With r²SCAN+rVV10, we obtain for CH3N4NaO2 in P2_1/c, No. 14 a B/G of 2.22, a longitudinal wave speed cL of 5.02 km/s, a shear-wave speed cs of 2.66 km/s, a Debye sound velocity vD of 2.97 km/s, a characteristic Debye temperature Θ of 416 K and an amorphous limit of the lattice thermal conductivity of 1.3 W/m-K. Calculations on In2AlVO6 in R3, No. 146 with r²SCAN+U yield a B/G of 2.58, a longitudinal wave speed cL of 6.86 km/s, a shear-wave speed cs of 3.47 km/s, a Debye sound velocity vD of 3.89 km/s, a characteristic Debye temperature Θ of 525 K and an amorphous limit of the lattice thermal conductivity of 1.6 W/m-K. With DFT-r2SCAN, we obtain for V2WIr3 in P4/mmm, No. 123 (remark: metallic, and in good metals electrons carry most of the heat) a B/G of 2.05, a longitudinal wave speed cL of 5.54 km/s, a shear-wave speed cs of 3.01 km/s, a Debye sound velocity vD of 3.36 km/s, a characteristic Debye temperature Θ of 415 K and an amorphous limit of the lattice thermal conductivity of 1.1 W/m-K. Calculations on CeAsO3 in P2_1/m, No. 11 with r²SCAN+U yield a B/G of 2.76, a longitudinal wave speed cL of 5.04 km/s, a shear-wave speed cs of 2.49 km/s, a Debye sound velocity vD of 2.80 km/s, a characteristic Debye temperature Θ of 347 K and an amorphous limit of the lattice thermal conductivity of 0.97 W/m-K. Calculations on BiSbTeSe2 in R3m, No. 160 with r²SCAN+rVV10 yield a B/G of 1.63, a longitudinal wave speed cL of 2.99 km/s, a shear-wave speed cs of 1.74 km/s, a Debye sound velocity vD of 1.93 km/s, a characteristic Debye temperature Θ of 185 K and an amorphous limit of the lattice thermal conductivity of 0.37 W/m-K. Calculations on V5Te8 in C2/m, No. 12 with r²SCAN+rVV10 (remark: metallic, and in good metals electrons carry most of the heat) yield a B/G of 1.55, a longitudinal wave speed cL of 3.91 km/s, a shear-wave speed cs of 2.30 km/s, a Debye sound velocity vD of 2.55 km/s, a characteristic Debye temperature Θ of 260 K and an amorphous limit of the lattice thermal conductivity of 0.56 W/m-K. Calculations on rhombohedral silver antimony telluride with r²SCAN+rVV10 (remark: metallic, and in good metals electrons carry most of the heat) yield a B/G of 2.71, a longitudinal wave speed cL of 3.44 km/s, a shear-wave speed cs of 1.71 km/s, a Debye sound velocity vD of 1.92 km/s, a characteristic Debye temperature Θ of 188 K and an amorphous limit of the lattice thermal conductivity of 0.42 W/m-K. When AgSbTe2 (alloy, Fm-3m) is measured, the longitudinal speed of sound is 2.758 km/s (97% dense, ultrasonic pulse-echo), the transverse speed of sound is 1.629 km/s (97% dense, ultrasonic pulse-echo) and the mean speed of sound is 1.804 km/s (97% dense, Debye average of ultrasonic longitudinal and transverse speeds). Calculations on Ti2CoRh2CuAl2 in P-4m2 with DFT-r2SCAN (remark: metallic, and in good metals electrons carry most of the heat) yield a B/G of 2.23, a longitudinal wave speed cL of 6.33 km/s, a shear-wave speed cs of 3.35 km/s, a Debye sound velocity vD of 3.75 km/s, a characteristic Debye temperature Θ of 468 K and an amorphous limit of the lattice thermal conductivity of 1.3 W/m-K. Calculations on BaYCu2O5 in P4/mmm with DFT-r2SCAN yield a B/G of 2.03, a longitudinal wave speed cL of 6.14 km/s, a shear-wave speed cs of 3.35 km/s, a Debye sound velocity vD of 3.74 km/s, a characteristic Debye temperature Θ of 481 K and an amorphous limit of the lattice thermal conductivity of 1.3 W/m-K. Calculations on Ca2IrCuAl4 in Amm2 with DFT-r2SCAN (remark: metallic, and in good metals electrons carry most of the heat) yield a B/G of 1.38, a longitudinal wave speed cL of 5.14 km/s, a shear-wave speed cs of 3.12 km/s, a Debye sound velocity vD of 3.45 km/s, a characteristic Debye temperature Θ of 382 K and an amorphous limit of the lattice thermal conductivity of 0.87 W/m-K. Calculations on Pd6PtSi in R-3, No. 148 with DFT-r2SCAN (remark: metallic, and in good metals electrons carry most of the heat) yield a B/G of 5.19, a longitudinal wave speed cL of 4.28 km/s, a shear-wave speed cs of 1.68 km/s, a Debye sound velocity vD of 1.90 km/s, a characteristic Debye temperature Θ of 228 K and an amorphous limit of the lattice thermal conductivity of 0.69 W/m-K. Calculations on BaPtP in P2_1/c, No. 14 with r²SCAN+rVV10 (remark: metallic, and in good metals electrons carry most of the heat) yield a B/G of 2.39, a longitudinal wave speed cL of 3.80 km/s, a shear-wave speed cs of 1.97 km/s, a Debye sound velocity vD of 2.21 km/s, a characteristic Debye temperature Θ of 225 K and an amorphous limit of the lattice thermal conductivity of 0.51 W/m-K. Experimentally, BaPtP (cubic LaIrSi-type, P213) has a Debye temperature of 227 K (ceramic, calorimetric, heat capacity). Calculations on Au2CuGe in P4/mmm, No. 123 with DFT-r2SCAN (remark: metallic, and in good metals electrons carry most of the heat) yield a B/G of 5.65, a longitudinal wave speed cL of 3.38 km/s, a shear-wave speed cs of 1.28 km/s, a Debye sound velocity vD of 1.45 km/s, a characteristic Debye temperature Θ of 171 K and an amorphous limit of the lattice thermal conductivity of 0.52 W/m-K. With DFT-r2SCAN, we obtain for Zr2MoGe2 in P4/mbm, No. 127 (remark: metallic, and in good metals electrons carry most of the heat) a B/G of 1.79, a longitudinal wave speed cL of 5.99 km/s, a shear-wave speed cs of 3.39 km/s, a Debye sound velocity vD of 3.77 km/s, a characteristic Debye temperature Θ of 429 K and an amorphous limit of the lattice thermal conductivity of 1.0 W/m-K. With DFT-r2SCAN, we obtain for SrAu2ZnGa2 in P-3m1, No. 164 (remark: metallic, and in good metals electrons carry most of the heat) a B/G of 2.96, a longitudinal wave speed cL of 3.45 km/s, a shear-wave speed cs of 1.66 km/s, a Debye sound velocity vD of 1.87 km/s, a characteristic Debye temperature Θ of 203 K and an amorphous limit of the lattice thermal conductivity of 0.50 W/m-K. Calculations on La2ScMg5 in I4/mmm, No. 139 with DFT-r2SCAN (remark: metallic, and in good metals electrons carry most of the heat) yield a B/G of 2.02, a longitudinal wave speed cL of 4.28 km/s, a shear-wave speed cs of 2.34 km/s, a Debye sound velocity vD of 2.61 km/s, a characteristic Debye temperature Θ of 260 K and an amorphous limit of the lattice thermal conductivity of 0.56 W/m-K.